Calculated properties

| crystal | space group | case | method | remark | result | expt. |
|---|---|---|---|---|---|---|
| rhombohedral CrBO3 | R-3c | - | r2SCAN+U and HSE06 | - | high-frequency dielectric constant 4.06; lattice contribution to the permittivity ε_latt 3.83; index of refraction 2.02; optical anisotropy Δn 0.091; normal-incidence reflectivity from ε∞ 0.113; electronic dipole polarizability 5.23 Å³ per formula unit | - |
| TbNi4In | F-43m | - | DFT-r2SCAN | - | mass density 9.91 g/cm^3; signed distance to the hull of all other phases (positive above) -19 meV per atom; DOS at EF 0.69 per eV per atom | - |
| tetragonal AcRuSiH | P4/nmm | - | DFT-r2SCAN | - | reflectance at a wavelength of 450 nm 34 %; reflectance at a wavelength of 550 nm 44 %; reflectance at a wavelength of 633 nm 37 %; reflectance at a wavelength of 650 nm 36 % | - |
| orthorhombic Pd8NiPt | Cmmm | - | DFT-HSE06 | - | N(E) within ~0.4 eV of EF 0.595 states/eV per atom; near-EF spin polarization -58.49 %; maximum atom-resolved spin moment 1.457 μB | - |
| cubic Gd3GaO(211) surface | Pm-3m | - | r2SCAN+rVV10 | - | surface energy σ 1.34 J/m^2 | - |
| orthorhombic NiPtCuIn(010) surface | Pmmm | NM calculation | DFT-r2SCAN | - | surface energy σ 1.61 J/m^2 | - |
| triclinic Al2Si4O10(O2) | P-1 | CB electrons | HSE06 with spin–orbit coupling | The electrons are so heavy that they may hop rather than move in bands, which the calculation assumes | thermopower S with 1e+18 carriers/cm³ at 300 K -643 uV/K; thermopower S with 1e+19 carriers/cm³ at 300 K -445 uV/K; thermopower S with 1e+20 carriers/cm³ at 300 K -250 uV/K; thermopower S with 1e+21 carriers/cm³ at 300 K -74 uV/K | - |
| triclinic C4H8N16O2 | P-1 | - | r2SCAN+rVV10 | - | formation energy relative to the convex hull 469 meV per atom; E_coh 4.25 eV per atom; mass density 1.84 g/cm^3 | - |
| tetragonal Sr2Pd3PtIn4 | P-4m2 | - | DFT-r2SCAN | - | interband part of Im ε(ω) at a photon energy of 0.5 eV 91; interband part of Im ε(ω) at a photon energy of 0.75 eV 53; interband part of Im ε(ω) at a photon energy of 1 eV 34; interband part of Im ε(ω) at a photon energy of 1.25 eV 24; interband part of Im ε(ω) at a photon energy of 1.5 eV 19; interband part of Im ε(ω) at a photon energy of 2 eV 10 | - |
| rhombohedral ScMg2Ni9 | R-3m | - | DFT-r2SCAN | - | enthalpy of formation -0.22 eV per atom | - |
| orthorhombic Y2PdCuAl4 | Amm2 | - | DFT-PBEsol | - | computed energy band gap 0.00 eV | - |
| tetragonal Sr4BiAs2 | I-42d | - | r2SCAN+rVV10 | - | bulk elastic modulus 38 GPa | - |
| tetragonal FeSn3 | I41/acd | - | DFT-r2SCAN | - | DOS at EF 0.41 per eV per atom | - |
| orthorhombic C14H8Br2O2 | P21212 | - | r2SCAN+rVV10 | - | C–H nearest-neighbor distance 1.08 Å; C–O nearest-neighbor distance 1.22 Å; shortest C–C distance 1.38 Å; C–Br nearest-neighbor distance 1.90 Å | - |
| triclinic GaPOSe3 | P1 | - | DFT-r2SCAN | - | elastic shear modulus 16.9 GPa; Young's modulus (Y) 41.2 GPa; Poisson's ratio (μ) 0.22; mass density 4.02 g/cm^3; bulk modulus −V(∂P/∂V) 22.0 GPa; universal anisotropy index A^U 2.3 | - |
| TaAgAl2 | P4/mmm | - | DFT-r2SCAN | - | real part of the relative permittivity at 633 nm -0.81; imaginary relative permittivity (2nk) at 633 nm 18 | - |
| monoclinic SrSn2S3 | P21/c | - | DFT-HSE06 | - | computed lowest direct bandgap 1.57 eV; computed Eg (with SOC) 1.41 eV; computed SOC-corrected minimum direct gap 1.52 eV | - |
| wurtzite BP | P63mc | XPS P 2p signal, reference: CoP, in space group 62 | DFT-r2SCAN | - | core-level binding energy referenced to the VBM 129.50 eV; chemical shift of the core level 0.00 eV; initial-state term of the binding energy shift ΔEB -0.96 eV; final-state contribution to the core-level shift 0.96 eV | - |
| monoclinic Rb2U3NbO12 | C2/m | - | r2SCAN+U | - | magnetic moment per atom 0.00 Bohr magnetons per atom | - |
| tetragonal Sr2PtCd3Al4 | P-4m2 | - | r2SCAN+SOC | doubtful | N(E) within ~0.4 eV of EF 0.401 states/eV per atom | - |
| tetragonal TaTiCoIn | P4mm | - | DFT (LDA) | - | magnetic moment per atom 0.00 Bohr magnetons per atom | - |
| triclinic Y3AgO6 | P-1 | holes | r2SCAN with spin–orbit coupling | The undoped crystal's own electrons and holes change the coefficient by 10 μV/K or more up to 10¹⁸ per cm³ at 900 K, and the second set's often at heavier doping and lower temperature too. Those values hang on the gap, and on giving electrons and holes the same relaxation time. r2SCAN usually makes a gap too narrow. HSE06 gives these bands a gap of 2.47 eV | thermopower S with 1e+18 carriers/cm³ at 900 K 787 uV/K; thermopower S with 1e+19 carriers/cm³ at 900 K 616 uV/K; thermopower S with 1e+20 carriers/cm³ at 900 K 418 uV/K; thermopower S with 1e+21 carriers/cm³ at 900 K 222 uV/K | - |
| hexagonal Hf3Zr3FeAl2 | P-62m | - | DFT-r2SCAN | - | volume 19.9 Å^3/atom | - |
| IrTaO4 | I41md | - | DFT-r2SCAN | - | Vzz(Ta) 11.5 ×10²¹ V/m²; absolute value of the nuclear quadrupole coupling constant of tantalum 882 MHz; highest-frequency Ta NQR line 169 MHz | - |
| tetragonal LaRu2SiAs | I4mm | - | DFT-r2SCAN | - | mean Bader charge on lanthanum atoms 1.59 e; mean Bader charge on ruthenium atoms -0.69 e; mean Bader charge on silicon atoms 0.36 e; mean Bader charge on arsenic atoms -0.56 e | - |
| orthorhombic FeB | Cmcm | shear strain of +6.75% between the [100] and [001] directions | DFT-HSE06 | doubtful: the cells may be in different spin or electronic states, so their differences needn't come from the stated change | N(E) within ~0.2 eV of EF 0.259 states/eV per atom; near-EF spin polarization -23.54 %; maximum atom-resolved spin moment 2.937 μB; elastic strain energy 17.60 meV per atom; shear stress 10.70 GPa | unstrained FeB (Pnma): ordered moment 1.1 μB (for Fe, 4 K, magnetisation) |
| triclinic Ca10AlTi8TaSi10O50 | P-1 | - | DFT-r2SCAN | - | effective electron mass along a direction 4° from [010] 0.77 m_0; electron effective mass at 9° from the normal to the bc plane 9.7 m_0 | - |
| tetragonal SrCe2Se2F4 | I4/mmm | - | DFT-r2SCAN | - | formation energy relative to the convex hull 12 meV per atom; E_coh 5.60 eV per atom; mass density 5.92 g/cm^3 | - |
| triclinic LiMnO(AsO4) | P-1 | 300 K | r2SCAN+U | - | median phonon mean free path for heat conduction 27 nm; median group velocity of heat-carrying phonons 3.8 km s⁻¹; median heat-carrier lifetime 6.6 ps | - |
| MoTiAl2 | P4/mmm | - | DFT-PBEsol | doubtful: differences from other cells or methods may come from unequal k-meshes, smearings or other settings; without LO-TO splitting | highest Γ-point phonon frequency 360 cm⁻¹ | - |
| orthorhombic HoRhZn | Pnma | - | DFT-r2SCAN | - | Drude plasma energy ħΩ_p 4.02 eV; root mean square (RMS) electron velocity on the Fermi surface 5.02 ×10⁵ m/s; interconnect figure of merit ρλ 16.4 ×10⁻¹⁶ Ω m²; smallest principal plasma frequency 3.08 eV; maximum plasma energy ħω_p 4.63 eV; ρ0λ along the best axis 11.9 ×10⁻¹⁶ Ω m² | - |
| orthorhombic Co5Ru | Amm2 | - | DFT-r2SCAN | - | Co 3d partial density of states at the Fermi level per eV per Co atom 0.69; Ru 4d partial density of states at the Fermi level per eV per Ru atom 0.88 | - |